First-principles data

ScRuIn$_{5}$ [No. 123]; r²SCAN; formation energy per atom -0.3 eV per atom
Mg$_{3}$Nb$_{2}$O$_{8}$ [No. 12]; r²SCAN; slope of the VB edge energy vs. temperature at room temperature in a fixed cell 0.28 meV/K; VBM ZPR (fixed lattice) 331 meV; fixed-lattice ΔE$_{VBM}$(300 K) 372 meV
Rb$_{2}$CeSnTe$_{4}$ [No. 10]; r2SCAN+rVV10; absolute local spin moment on Ce including SOC 0.74 μB; total spin mag. moment incl. SO coupling 0.48 μB per formula unit
PbYAgS$_{2}$Se [No. 63]; CAM-B3LYP; lowest zone-center optical phonon frequency (negative if imaginary) -53.19 cm^-1
TiW$_{2}$C$_{2}$ [No. 71]; HSE; lowest zone-center optical phonon frequency (negative if imaginary) 163.8 cm^-1
MgTe$_{2}$O$_{5}$ [No. 60], Mg$_\text{Te}$; HSE (remark: further charges may be stable); ε(-2/-1) − E$_{v}$ 0.74 eV; E$_{c}$ − ε(-2/-1) 2.63 eV
YZrAu4Zn2 [P4/mmm]; r²SCAN; real part of the relative permittivity at 633 nm -3.8; absorptive part ε$_{2}$ of the complex permittivity for 633 nm light 13
Mg$_{2}$Cd$_{3}$TeS$_{4}$ [No. 119], Cd$_\text{Mg}$, in the growth that favours it most; r2SCAN+rVV10 with HSE06 band edges; defect formation energy at the valence band maximum (q = 0) -0.09 eV
RbNaNp2Br8 [P-1]; r2SCAN+rVV10; energy above the hull (EAH) 98 meV per atom; cohesive energy per atom 3.82 eV per atom; crystal density 4.66 g/cm^3; spin-orbit-corrected formation energy per atom -1.810 eV per atom
1L-HfS$_{2}$/1L-MoTeS; HSE06 with r2SCAN's spin-orbit shift; calculated E$_{g}$(MoTeS) 1.49 eV; calculated E$_{g}$(HfS$_{2}$) 2.01 eV
Rb$_{2}$PtS$_{2}$(011) with a TiSe(10$\bar{1}$0) overlayer; r2SCAN+rVV10; shortest nearest-neighbor distance across the interface 3.34 Å; dipole-induced potential shift at the interface 1.35 eV
BiVSe$_{4}$ [No. 52]; GGA-PBEsol; electronic DOS in a window of about ±0.4 eV centered on the Fermi energy 0.556 states/eV per atom; degree of spin polarisation around E$_{F}$ 13.02 %; highest spin magnetic moment among all atomic sites 0.273 μB
Ca$_{2}$Ir$_{5}$Ga$_{4}$ [No. 69]; r²SCAN; interband imaginary permittivity ε″ at 3 eV 9.3; interband imaginary permittivity ε″ at 5 eV 5.8
LiTl$_{2}$AgS$_{4}$ [No. 82]; HSE; calculated E$_{gap}$ 1.3 eV
Sr$_{2}$BiI [No. 166], temperature: 300; derived from AMSET without the carriers' screening of phonons (r2SCAN's bands fitted to HSE06's, with spin-orbit coupling), and from the phonons' Boltzmann equation (r2SCAN+rVV10); dimensionless figure of merit at 900 K, optimised over electron concentration, with the phonon thermal conductivity scaled from 300 K 1.71
amorphous Sb38As20Te42; r2SCAN+rVV10 (remark: a learned potential made the glass; its conductivities tend to be high); glass-limit thermal conductivity at room temperature from Cahill's formula 0.25 W/(m·K); high-temperature amorphous limit of thermal conductivity (Cahill–Pohl) 0.26 W/(m·K); longitudinal elastic wave speed 2.28 km/s; transverse sound velocity v$_{t}$ 1.23 km/s
Hf$_{6}$MnIr$_{5}$ [No. 71]; r²SCAN; unscreened intraband plasma energy 3.37 eV; unscreened plasma energy (minimum over polarisation directions) 3.22 eV; lowest plasmon excitation energy 15.80 eV; quasi-static Q$_{LSPR}$ (−ε$_{1}$/ε$_{2}$) at 633 nm 0.03; solar-weighted absorptance of an optically thick sample 43 %; T$_{vis}$ of a 10 nm film 31 %
Zn$_{3}$GaB$_{6}$PO$_{12}$ [No. 160]; r²SCAN; modulus of rigidity 98.5 GPa; elastic modulus (E) 253 GPa; Poisson's coefficient ν 0.29; crystal density 4.15 g/cm^3; inverse volume compressibility 198 GPa; universal elastic anisotropy (A$_{U}$) 0.04
Cs$_{2}$MnS$_{2}$ [No. 72]; HSE; optical permittivity ε$_{opt}$ 3.78; refractive index (RI) 1.94; birefringence 0.150; below-gap reflectance 0.103; electronic polarizability volume 18.3 Å³ per formula unit
P63/mmc Be(10-11) on P4mm PbTiO3(100); r2SCAN+rVV10 with HSE06 band edges (remark: this method failed a lab check: a barrier's change between two metals on one substrate); Φ$_{Bn}$ 0.33 eV; Φ$_{Bp}$ 2.52 eV
Hf$_{4}$Si$_{2}$CN [No. 164]; revTPSS; electronic DOS in a window of about ±0.2 eV centered on the Fermi energy 0.323 states/eV per atom
C14H14N6O [Cc]; r2SCAN+rVV10; density of states effective mass for electrons 7.0 m_e; effective density of states at the conduction band edge at room temperature 4.7e+20 cm^-3; energy difference between the first and second conduction bands 0.00 eV; effective mass of holes 8.9 m_e; m*$_{DOS}$,h 6.4 m_e; effective DOS N$_{v}$ (T = 300 K) 4.1e+20 cm^-3
W$_{2}$MoS$_{6}$ [No. 156], n-type carriers; r2SCAN+SOC (remark: The undoped crystal's own electrons and holes change the coefficient by 10 μV/K or more up to 10¹⁸ per cm³ at 900 K, and the second set's often at heavier doping and lower temperature too. Those values hang on the gap, and on giving electrons and holes the same relaxation time. r2SCAN usually makes a gap too narrow. HSE06 gives these bands a gap of 1.35 eV); S (600 K, doping 1e+18 cm⁻³) -627 μV K⁻¹; S (600 K, doping 1e+19 cm⁻³) -430 μV K⁻¹; S (600 K, doping 1e+20 cm⁻³) -244 μV K⁻¹; S (600 K, doping 1e+21 cm⁻³) -108 μV K⁻¹
CaRh$_{2}$O$_{4}$ [No. 227], n-type carriers; HSE06+SOC; S (600 K, doping 1e+18 cm⁻³) -723 μV K⁻¹; S (600 K, doping 1e+19 cm⁻³) -525 μV K⁻¹; S (600 K, doping 1e+20 cm⁻³) -328 μV K⁻¹; S (600 K, doping 1e+21 cm⁻³) -147 μV K⁻¹
Ca$_{2}$Pd$_{2}$Si [No. 43], (100) surface, outermost layer Ca, subsurface Pd; r²SCAN; workfunction 3.1 eV
9R-BaRuO3 [R-3m]; r²SCAN; highest spin moment in any atom-centred sphere 0.98 μB
Fe$_{2}$Rh$_{5}$Al [No. 55]; r²SCAN; Rh–Al nearest-neighbor distance 2.48 Å; Fe–Rh nearest-neighbor distance 2.56 Å
WSe$_{2}$ [No. 187], at 2 GPa; DD-r2SCANH; calculated minimum direct band gap 2.222 eV [lab value: WSe2 (P63/mmc) at ambient pressure: smallest direct gap 1.62 eV (spectroscopic ellipsometry)]
Mg5AgAu3 [P63/mcm]; r²SCAN; electronic density of states at the Fermi level N(E$_{F}$) 0.26 per eV per atom
YScC [P2/m], +1.6% uniaxial strain along [010]; HSE; lowest zone-center optical phonon frequency (negative if imaginary) 118.3 cm^-1
Pm-3n V3Sb(110) on P4/mmm TiAl(101); r2SCAN+rVV10; work of separation 4.12 J m⁻²; shortest nearest-neighbor distance across the interface 2.30 Å; contact potential difference -0.565 eV
Pt$_{2}$HfIn [No. 225]; r²SCAN; crystal density 15.92 g/cm^3; energy relative to competing phases 75 meV per atom; cohesive energy per atom 5.93 eV per atom; electronic DOS g(E$_{F}$) 0.47 per eV per atom